First-principles data

Within r2SCAN+rVV10, Rb5AuBi2 (space group #194) is found to have a calculated direct band gap of 0.44 eV.
Sr3MoO6 (space group #148) was studied in DD-r2SCANH with spin-orbit coupling, where its calculated E_gap equals 4.63 eV.
B3N2P (space group #119) was studied in PBE (remark: without LO-TO splitting), where its highest optical phonon frequency at Γ equals 1021 cm⁻¹.
Within r2SCAN+rVV10, Li2Mg(CO3)2 (space group #148) is found to have a ρ_calc of 2.68 g/cm³, a signed distance to the hull of all other phases (positive above) of 15 meV per atom and a cohesive energy per atom of 5.55 eV/atom.
potassium magnesium carbonate (K2Mg(CO3)2) (space group #166) (temperature: 300) was studied in Boltzmann equation in PET-MAD (on a structure that the potential relaxed and DFT didn't), where its average lattice thermal conductivity at room temperature from the Boltzmann transport equation with a machine-learned potential equals 2.40 W m-1 K-1, its largest eigenvalue of the κ_l tensor at room temperature (MLIP + BTE) equals 2.70 W m-1 K-1, its MLIP-BTE phonon thermal conductivity at room temperature, minimised over all directions equals 1.60 W m-1 K-1, its ratio of largest to smallest principal lattice thermal conductivity at room temperature from the phonon Boltzmann equation with a machine-learnt potential equals 1.75, its orientation-averaged phonon thermal conductivity at room temperature excluding phonon-isotope scattering (BTE with MLIP force constants) equals 2.40 W m-1 K-1 and its phonon ⟨Γ/ω⟩ at room temperature (MLIP, BTE) equals 4.3 %.
rhombohedral potassium niobate (P = 2 GPa) was studied in r2SCAN+rVV10, where its calculated direct band gap equals 3.418 eV.
Li2NiFe2O5 (space group #139) was studied in r2SCAN+rVV10, where its mean atomic volume equals 8.8 Å3/atom.
RuO2 (space group P42/mnm) (+1% uniaxial strain along [001]) was studied in SevenNet-l3i5 (machine-learned potential), where its E_strain equals 0.927 meV per atom and its stress along the uniaxial loading direction (positive for tension) equals 2.789 GPa.
Within r2SCAN+rVV10, CdSb2Se4 (space group R-3m) is found to have a formation energy from the elements of -0.39 eV/atom.
SrCa(CO3)2 (space group #26) was studied in r2SCAN, where its shear modulus equals 31 GPa and its Young's modulus (Y) equals 81 GPa.
Within r2SCAN+rVV10, titanyl sulfate (TiO(SO4)) (space group #14) (window: 120 400) is found to have a frequency of the most intense Raman mode in the 120–400 cm⁻¹ range of 290 cm⁻¹, an absolute Raman efficiency of the dominant line in the 120–400 cm⁻¹ window of 642.7 10⁻⁹ per cm and steradian, a total Raman dS/dΩ (non-LO modes, 120–400 cm⁻¹) of 1513.9 10⁻⁹ per cm and steradian, an area of the most intense Raman band in the 120–400 cm⁻¹ range as a percentage of the full-spectrum area of 11 % and a highest Γ-point phonon frequency without LO–TO splitting of 1219 cm⁻¹.
Within PBE+D3(BJ), potassium fluoride (KF) (space group #225) is found to have a mean atomic volume of 19.2 Å3/atom. Experiment gives it a volume of 19.11 Å³/atom (diffraction).
lanthanum aluminate (LaAlO3) (space group #156) was studied in SevenNet-0 (machine-learned potential), where its mean atomic volume equals 14.1 Å3/atom. In experiments on LaAlO3 (Pm-3m), the volume is 11.08 Å³/atom (diffraction).
Within r2SCAN+rVV10, beta-strontium bromide is found to have a mean atomic volume of 33.1 Å3/atom. In experiments on SrBr2 (P4/n), the volume is 32.08 Å³/atom (diffraction).
Within PBEsol, tetragonal LiYO2 (space group I41/amd) is found to have a B_0 of 106 GPa.
indium(I) tetrafluoroborate (InBF4) (space group #198) was studied in r2SCAN, where its magnetization M equals 0.00 Bohr magnetons per atom.